Computed values

With LDA (VWN), we obtain for hcp Cd a resistivity times mean free path, ρλ (in the basal plane) of 12.34 10⁻¹⁶ Ω m² and a resistivity times mean free path, ρλ (along c) of 10.89 10⁻¹⁶ Ω m². With DFT (r2SCAN), we obtain for InSbNAs [P3m1, no. 156] (lattice parameters set to InGaNAs values) a density of states within about 0.2 eV of the Fermi level of 0.271 states/eV per atom. Calculations on BaSrCdSb2 [Cmc21, no. 36] with hybrid DFT (HSE06) yield an energy of formation of -1.03 eV per atom. With DFT (r2SCAN), we obtain for LiAuF4 [C2/c, no. 15] a bulk modulus of 31 GPa. Calculations on BaZn2(BO3)2 [P212121, no. 19] with DFT (r2SCAN) yield a net moment of 0.00 μB per atom. Calculations on the (110) surface of Ru2ZnSi [P4/mmm] (6.2 Å film) with DFT (PBE) yield a work function of 4.79 eV. With DFT (PBEsol), we obtain for NaScF4 [R-3m, no. 166] a static permittivity of 13.3. With r2SCAN+U, we obtain for Co2(PO4)(P2O7) [Amm2, no. 38] (remark: the magnetic order is undecided) a largest atomic moment of 3.03 μB, a magnetisation of 0.00 T, a size of the spin polarisation at Fermi level of 0.0 % and a lead of parallel spins over the best other order of -1.9 meV per magnetic atom. With r2SCAN, of the electrons alone, we obtain for CsSnCl3 [R3m, no. 160] a birefringence of 0.060 and a refractive index of 2.125. With DFT (PBEsol), we obtain for Zr2Ag [I4/mmm, no. 139] a density of 7.81 g/cm³ and a states at Fermi level of 0.64 per eV per atom. With DFT (PBE), we obtain for NaOH [Pna21, no. 33] a shear modulus of 12.3 GPa and a Young's modulus of 31 GPa. With DFT (PBE), we obtain for LaCo2Zn3 [P6/mmm, no. 191] a density of 7.64 g/cm³, an energy above competing phases of 66 meV/atom, a cohesive energy of 3.10 eV/atom and a states at Fermi level of 1.07 per eV per atom. Calculations on LaZnNTe [P63mc, no. 186] with an optimally tuned hybrid with spin-orbit coupling yield a theoretical band gap of 2.58 eV. Calculations on Ti2NiSi6 [C222] (no spin) with DFT (PBE) yield a volume of 13.6 Å³ per atom. With HSE06@PBE, we obtain for vacancy-ordered double perovskite Rb2TeBr6 [Fm-3m] a theoretical smallest direct gap of 2.863 eV. Calculations on LuLi [Pm-3m, no. 221] with PBE+D3(BJ) yield a volume of 22.7 Å³ per atom. With DFT (PBEsol), we obtain for rhombohedral KNbO3 a lowest optical phonon at the zone centre (negative if imaginary) of 179.3 cm⁻¹, a mean lattice thermal conductivity at 300 K of 8.078 W/(m K), a lattice thermal conductivity across the c axis at 300 K of 8.072 W/(m K) and a mean lattice thermal conductivity at 300 K with a single isotope of each element of 8.125 W/(m K). As measured, KNbO3 (orthorhombic, Amm2) has a thermal conductivity of 4 W/(m K). Calculations on MoMnP [P-62m] with DFT (r2SCAN) yield a largest atomic moment of 2.53 μB. Calculations on SrPt2B [P6222] with DFT (r2SCAN) yield a density of 11.64 g/cm³, an energy above competing phases of 42 meV/atom, a cohesive energy of 5.62 eV/atom and a states at Fermi level of 0.48 per eV per atom. With DFT (PBEsol), we obtain for an O substitutional on N in delta′-NbN (1 out of 18) a lattice constant a of 2.956 Å, a lattice constant c of 5.523 Å, a mean distance from the doped site to its 6 nearest neighbours of 2.229 Å and a change in volume per atom of 0.238 %. Calculations on MnSb2O6 [P42/mnm] with DFT (r2SCAN) yield a volume of 11.7 Å³ per atom. Measurements on MnSb2O6 (P321) find a volume of 11.73 Å³/atom (diffraction). Calculations on YPd2Si2 [I4/mmm, no. 139] with DFT (PBE) yield an energy of formation of -0.93 eV per atom. Calculations on ordered In0.5Ga0.5Te [P4/mmm, no. 123] with DFT (PBE) (remark: doubtful) yield a density of states within about 0.2 eV of the Fermi level of 0.482 states/eV per atom and a mean Fermi velocity of 7.655 10⁵ m/s. Calculations on a sheet of alpha-GeSe [Pnma] (2 layers) with rev-vdW-DF2 yield a cleavage energy of 0.50 J/m². Calculations on NaZrReH6 [F-43m, no. 216] with an optimally tuned hybrid (PBE-based) yield a tuned share of exact exchange at short range of 10.2 % and a spread of the Wannier function that it's tuned on of 3.12 Å². Calculations on SrRuPdAs2 [I-4m2, no. 119] with DFT (r2SCAN) (remark: the magnetic order is undecided) yield a largest atomic moment of 0.10 μB, a magnetisation of 0.02 T, a size of the spin polarisation at Fermi level of 18 % and a lead of parallel spins over the best other order of 0.0 meV per magnetic atom. With DFT (r2SCAN), we obtain for CuHCl2F [Pnma, no. 62] (remark: the magnetic order is undecided) a largest atomic moment of 0.58 μB, a magnetisation of 0.13 T and a lead of parallel spins over the best other order of 0.0 meV per magnetic atom. With PET-OMat-S (machine-learned potential), we obtain for Nb3CN2 [I4/mmm, no. 139] an elastic constant C44 of 100.1 GPa, a Poisson's ratio (Hill average) of 0.282, a longitudinal speed of sound in a polycrystal of 7.673 km/s, a transverse speed of sound in a polycrystal of 4.230 km/s and an elastic Debye temperature of 626.1 K. With DFT (PBE), we obtain for BiScAl2N4 [R-3m] (on the lattice of YScAl2N4) a theoretical band gap of 0.15 eV. Calculations on Cs2ZnSn4 [Pmmn, no. 59] with DFT (PBE) yield an energy of formation of -0.21 eV per atom. Calculations on Li2AuBi [Fm-3m, no. 225] with r2SCAN, from the optical spectrum yield a plasma energy of the free electrons of 7.18 eV. With DFT (r2SCAN), we obtain for ordered K0.5Na0.5MnAs [P4/nmm, no. 129] a volume of 22.7 Å³ per atom.